How well do first-principles methods describe TiOCl (Pmmn)?

Density. Calculations give 3.21 g/cm³ with r2SCAN+D4, 3.07 g/cm³ with r2SCAN+U, 3.442 g/cm³ with PBE+D3(BJ), 3.21 g/cm³ with r2SCAN+U+rVV10, 3.428 g/cm³ with r2SCAN+D3(BJ), 3.12 g/cm³ with r²SCAN, 3.4 g/cm³ with rev-vdW-DF2 and 3.26 g/cm³ with r2SCAN+rVV10. Experiment gives 3.14 g/cm³ (298 K).

Formation energy. Calculations give -2.54 eV/atom with vdW-DF3-opt2, -2.614 eV/atom with vdW-DF2, -2.643 eV/atom with r2SCAN+D3, -2.485 eV/atom with vdW-DF-cx, -2.658 eV/atom with SCAN, -2.421 eV/atom with GGA-PBEsol, -2.678 eV/atom with r2SCAN+rVV10, -2.626 eV/atom with r²SCAN, -2.369 eV/atom with PBE+D3, -2.604 eV/atom with r2SCAN+D3(BJ), -2.505 eV/atom with rev-vdW-DF2, -2.652 eV/atom with DFT-LDA, -2.335 eV/atom with GGA-PBE and -2.676 eV/atom with r2SCAN+D4. Measurements give -761.5 kJ/mol, or -2.631 eV/atom (formation enthalpy, FeOCl type, 298 K), -180 kcal/mol, or -2.6 eV/atom (formation enthalpy, 298 K) and -184.2 kcal/mol, or -2.663 eV/atom (formation enthalpy, 298 K).

Band gap. Calculations give 0.00 eV with GGA-PBE, 0.00 eV with DFT-LDA, 0.00 eV with BEEF-vdW, 0.00 eV with optB86b-vdW, 2.28 eV with HSE06+D3, 3.09 eV with PBE0, 0.00 eV with GGA-PBEsol, 0.70 eV with LAK, 1.39 eV with r2SCAN+U+rVV10, 2.09 eV with HSEsol, 0.00 eV with r2SCAN+D3(BJ), 2.33 eV with HSE, 3.56 eV with r2SCAN0 and 1.83 eV with GW (G0W0 from r2SCAN). In the lab it is 2.0 eV (optical gap, at an unstated temperature, by optical spectroscopy) and 1.8 eV (bulk).